Calculated properties

With r2SCAN meta-GGA, we obtain for Pd14PtAg [Amm2] a calculated band-gap energy of 0.0 eV.

Calculations on monoclinic K2S5 [C2/m] with DFT (PBEsol) yield an average volume per atom of 24 Å³ per atom. Experiment gives K2S5 (P212121) a volume of 26.66 Å³/atom (diffraction).

With HSE06 with spin-orbit coupling where it matters, at 300 K, we obtain for orthorhombic LiAlW2N4 [Pnnm] (carriers: holes) a HSE06 hole DOS mass of 0.44 mₑ.

With HSE06 hybrid DFT, we obtain for K_i in a-ZrO2 (remark: this method failed its lab check; a learned potential made the glass; the carrier often lies away from the defect) a standard deviation of the (+1/0) charge transition level above the VBM across sites of 0.21 eV.